Hg2TeS (R3m) was studied in HSE06 hybrid DFT, where its computed band gap equals 0.00 eV.
Within GGA-PBEsol, Ga$_{2}$AlInO$_{4}$ (R$\bar{3}$m) (2 + 2 superlattice) is found to have a computed band gap of 0.00 eV.
Within PBEsol+DMFT, Rh$_{2}$Ni$_{3}$ (I4/mmm) is found to have a computed band gap of 0.00 eV.
Within r2SCAN meta-GGA, CmO2 (Fm-3m) (-1% biaxial strain in the (111) plane) (remark: doubtful) is found to have a computed band gap of 0.00 eV.
Within MS-PBEl, PdAu$_{3}$Ga$_{6}$ (P3m1) (at 8 GPa) is found to have a computed band gap of 0.00 eV.
Within BEEF-vdW, YAg$_{2}$Al (Fm$\bar{3}$m) is found to have a computed band gap of 0.00 eV.
AgSbS (Pnma) was studied in r2SCAN+rVV10, where its computed band gap equals 0.26 eV.
Within HSE06 hybrid DFT, Ti$_{2}$MoB$_{6}$ (P6/mmm) is found to have a computed band gap of 0.00 eV.
Within HSE06 hybrid DFT, AgHg$_{2}$GaTe$_{4}$ (I$\bar{4}$2m) is found to have a computed band gap of 0.61 eV.
NpPtPH (P3m1) was studied in HSE06 hybrid DFT, where its computed band gap equals 0.00 eV.
Within r2SCAN meta-GGA, Ca$_{3}$ZnGa$_{2}$ (Cmmm) is found to have a computed band gap of 0.00 eV.
Pr(SO4)(OH) (P21/c) was studied in HSE06 hybrid DFT (remark: 4f levels left out), where its computed band gap equals 7.33 eV.
NdSBr (P4/nmm) was studied in HSE06 hybrid DFT, where its computed band gap equals 1.53 eV.
SrBi2HfO6 (R3) (at 4 GPa) was studied in r2SCANh, where its computed band gap equals 4.10 eV.
ZnAu$_{2}$SnTe$_{4}$ (I$\bar{4}$2m) was studied in HSE06 hybrid DFT, where its computed band gap equals 0.00 eV.
X2 phase Y$_{2}$SiO$_{5}$ was studied in GW (G0W0@r2SCAN), where its computed band gap equals 7.31 eV. In the lab, it shows an optical gap of 6.69 eV (8 K).
Within r2SCAN meta-GGA, Ni$_{3}$Pd$_{4}$Cu (P4mm) is found to have a computed band gap of 0.00 eV.
Within HISS, Ti$_{2}$GaN (R3m) (on the lattice of Ti2AlN) is found to have a computed band gap of 0.00 eV.
LiAlSiS$_{4}$ (I$\bar{4}$) was studied in HSE06 hybrid DFT, where its computed band gap equals 4.30 eV.
Rb5SbO4Br2 (Amm2) was studied in HSE06 hybrid DFT, where its computed band gap equals 3.86 eV.
Nd$_{2}$ZnO$_{4}$ (P4$_{2}$/ncm) was studied in HSE06 hybrid DFT (remark: 4f levels left out), where its computed band gap equals 2.97 eV.
skutterudite Sn$_{3}$Ir$_{2}$Te$_{3}$ was studied in evGW0, where its computed band gap equals 1.20 eV.
SrGa$_{2}$S$_{4}$ (Cccm) was studied in GW (G0W0@r2SCAN), where its computed band gap equals 4.59 eV. Experiment gives SrGa2S4 (orthorhombic, Fddd) a band gap of 4.4 eV.
NaPbP$_{3}$O$_{9}$ (P$\bar{1}$) was studied in HSE06 hybrid DFT, where its computed band gap equals 6.15 eV.
Within HSE06 hybrid DFT, Mg$_{4}$La$_{5}$Al(110) surface (P4/mmm) (10.9 Å film) is found to have a computed band gap of 0.00 eV.
Within HSE06+D3(BJ), AlBiS (C2/m) is found to have a computed band gap of 1.10 eV.
Pt$_{4}$CuSb$_{3}$ (R$\bar{3}$m) was studied in r2SCAN+rVV10, where its computed band gap equals 0.00 eV.
SrBi2S4 (Cmcm) was studied in r2SCAN+rVV10, where its computed band gap equals 1.28 eV.
Within HSE06 hybrid DFT, LiTbCu2P2 (P-3m1) (remark: 4f levels left out) is found to have a computed band gap of 0.00 eV.
CuHgSI (Pna21) was studied in an optimally tuned hybrid with spin-orbit coupling, where its computed band gap equals 1.98 eV.
Rb$_{2}$PbNb$_{2}$O$_{7}$ (Imm2) was studied in HSE06 hybrid DFT, where its computed band gap equals 3.85 eV.
Within r2SCAN+D3(BJ), NbPt (Pmma) (-0.8% uniaxial strain along [001]) is found to have a computed band gap of 0.00 eV. Measurements on unstrained NbPt (phase not stated) find a band gap of 0 eV (a metal, no gap).